composition	unit-cell volume (measured) [Å³]
C6H9ClNO (P-1, Z = 2, 298 K, diffraction)	359
Cu2CdSnS4 (I-42m, Z = 2, 298 K)	338
EuAl2 (Cu2Mg type, Fd-3m, 24 atoms per cell)	536
Hf2Ga (I4/mcm, Z = 4, diffraction)	237